Computed values

With r²SCAN+rVV10, we obtain for TlF (#57) an average volume per atom of 20 Å³/atom. Experimentally, it has a volume of 21.68 Å³/atom (diffraction). With r2SCAN, we obtain for a disordered solid solution of Mg0.867Pt0.133S (#225) an average volume per atom of 18 Å³/atom. Calculations on La3BiO6 (#11) with r2SCAN yield an average volume per atom of 16 Å³/atom. Calculations on Nd2MgSnO6 (P21/c) with r2SCAN yield an average volume per atom of 13 Å³/atom. With HSE06, we obtain for LaSc2In3 (P4/mmm) an average volume per atom of 25 Å³/atom. With r2SCAN, we obtain for Pd5InSi (#123) an average volume per atom of 16 Å³/atom. With PET-MAD-S 1.6 (machine-learned potential), we obtain for LiZn2GaPb (#119) an average volume per atom of 22 Å³/atom. With r²SCAN+U+rVV10, we obtain for Fr2MnBr4 (#11) an average volume per atom of 39 Å³/atom. With PET-OMat-S (machine-learned potential), we obtain for GaAs (#136) (+2.4% isotropic strain within the (001) plane) an average volume per atom of 26 Å³/atom. Measurements on unstrained GaAs (F-43m) find a volume of 22.59 Å³/atom (diffraction). With PET-OMat-S (machine-learned potential), we obtain for V2Se5 (#15) an average volume per atom of 21 Å³/atom. Calculations on Sc4PN3 (#221) with PBEsol yield an average volume per atom of 13 Å³/atom. Calculations on Sr3Ga2O6 (#139) with r²SCANh yield an average volume per atom of 13 Å³/atom.